Computed values

| crystal | space group | case | method | remark | result | experiment |
|---|---|---|---|---|---|---|
| C8H17N5O2 | P-1 | - | r²SCAN+rVV10 | - | energy spacing of the two uppermost valence bands 0.06 eV | - |
| Ti2Ta3W2 | C2/m | - | DFT (r2SCAN) | - | real part of the dielectric function at 633 nm -2.5; imaginary part of the dielectric function at 633 nm 19 | - |
| FeNiTeO6 | P4_2nm | - | r²SCAN+U | - | K/G 2.37; longitudinal wave velocity 6.98 km s⁻¹; shear wave velocity 3.63 km s⁻¹; Debye sound velocity vD 4.06 km s⁻¹; Debye temperature (ΘD) 551 K; theoretical minimum κL 1.6 W/(m K) | - |
| PbRuTaLi | F-43m | - | PET-OMat-S (machine-learned potential) | - | K0 147 GPa | - |
| AlGaAg2Se4 | I-4 | - | r²SCAN+rVV10 | - | nearest-neighbour Al–Se distance 2.39 Å; nearest-neighbour Ga–Se distance 2.41 Å; nearest-neighbour Ag–Se distance 2.64 Å | - |
| TlLuS2 | R-3m | - | r²SCAN+rVV10 | - | heat of formation -1.69 eV per atom | - |
| Cu2MgSiS4 | Pmn21 | - | DFT (r2SCAN) | - | elastic stiffness constant C11 125 GPa; elastic stiffness constant C12 62.6 GPa; elastic stiffness constant C13 53.9 GPa; elastic stiffness constant C22 118 GPa; elastic stiffness constant C23 49.2 GPa; elastic stiffness constant C33 147 GPa | - |
| AlInMgO4 | R3m | - | DFT-PBEsol | - | hole effective mass (harmonic mean over directions) 2.582 m_e; Hill shear modulus 67.35 GPa; Hill-averaged Young's modulus 178.0 GPa; elastic constant C11 255.2 GPa; elastic constant C12 131.9 GPa | - |
| C7H6N6O6 | P-1 | - | r²SCAN + SOC | - | magnitude of the valence-band spin splitting 0.00 meV; spin-splitting coefficient αVB 0.00 eV Å; conduction-electron spin splitting 0.00 meV; spin-splitting coefficient αCB 0.00 eV Å | - |
| BiSc3N2 | P63/mmc | - | DFT (r2SCAN) | - | modulus of the nitrogen nuclear quadrupole coupling e²Qq/h 0.145 MHz; frequency of the uppermost N NQR line 0.109 MHz | - |
| PdK2C2 | P-3m1 | free holes | r²SCAN + SOC | - | thermopower at room temperature for a doping level of 1e+18 cm⁻³ 718 μV/K; thermopower at room temperature for a doping level of 1e+19 cm⁻³ 520 μV/K; thermopower at room temperature for a doping level of 1e+20 cm⁻³ 321 μV/K; thermopower at room temperature for a doping level of 1e+21 cm⁻³ 120 μV/K | - |
| Bi2Hg3S2Cl8 | C2/m | -0.8% biaxial strain in the (100) plane | r²SCAN+D3(BJ) | doubtful | electron effective mass 1.52 m_e | - |
| RuSe2 | Pa-3 | N on Se's site | hybrid DFT (HSE06) | - | (0/-) charge transition level above the VBM 0.91 eV; (0/-) charge transition level below the CBM 0.36 eV | - |
| MoCl3 | P-31c | - | r²SCAN+U+rVV10 and HSE06 | - | static dielectric constant κ 4.9 | - |
| RuLaCa2O6 | Pc | - | DFT (r2SCAN) | - | K/G 2.25; longitudinal wave velocity 6.56 km s⁻¹; shear wave velocity 3.46 km s⁻¹; Debye sound velocity vD 3.87 km s⁻¹; Debye temperature (ΘD) 487 K; theoretical minimum κL 1.3 W/(m K) | - |
| double perovskite RuHoBa2O6 | - | at 300 K | DFT (r2SCAN) | - | median mean free path (MFP) of heat-conducting phonons 14 nm; median velocity of the phonons responsible for heat conduction 2.8 km s⁻¹; median relaxation time of heat-carrying phonons 7.2 ps | - |
| Al5RhLa | P4/mmm | - | DFT-PBEsol | - | lowest zone-center optical phonon frequency (negative if imaginary) 130.2 1/cm; 300 K lattice-scattering resistivity in the basal plane 9.551 μΩ-cm; e-ph resistivity at room temperature (I ∥ c) 22.85 μΩ-cm; λ 0.243; electronic mean free path ℓ at room temperature 14.94 nm | - |
| 4H-SnSe2 | - | - | r²SCAN+rVV10 | - | cell volume per atom 26.3 A^3/atom | SnSe2 (P-3m1): volume = 25.74 Å³/atom (diffraction) |
| ScCuSrSe2S | Cmcm | N_{Se} center, in the growth that favours it most | r²SCAN with HSE06 band edges | further charges may be stable | defect formation energy E^f for a mid-gap Fermi level 2.37 eV | - |
| Zr2CrNa2Se6 | C2/m | - | DFT (r2SCAN) | - | E_hull 16 meV/atom; E_coh per atom 4.32 eV per atom; theoretical density 4.65 g/cm^3 | - |
| PdBaCl6 | R-3m | - | DFT (LDA) | - | theoretical bandgap energy 0.53 eV | - |
| Ir4Tm3Ge13 | Pm-3n | - | DFT (r2SCAN) | - | cell volume per atom 17.8 A^3/atom | - |
| FeRuAl2 | P4/mmm | - | r²SCAN + SOC | - | orbital magnetic moment of iron with spins along the a axis 0.083 Bohr magnetons; orbital magnetic moment of aluminum with spins along the a axis 0.004 Bohr magnetons | - |
| (Sb0.75Bi0.25)2Se3 | Pnma | substitutionally disordered alloy | r²SCAN+rVV10 | - | mean nearest-neighbour Sb–Se distance 2.78 Å; mean nearest-neighbour Bi–Se distance 2.88 Å | - |